When orthorhombic Ni7Zn2Ga3 (space group Fmmm) is calculated with r2SCAN, the average volume per atom is 11.5 Å³ per atom. We ran PET-OMat-S (machine-learned potential) on tetragonal TaRu (space group P4/mmm) and found that its average volume per atom is 16.0 Å³ per atom. As measured, it has a volume of 15.79 Å³/atom (diffraction).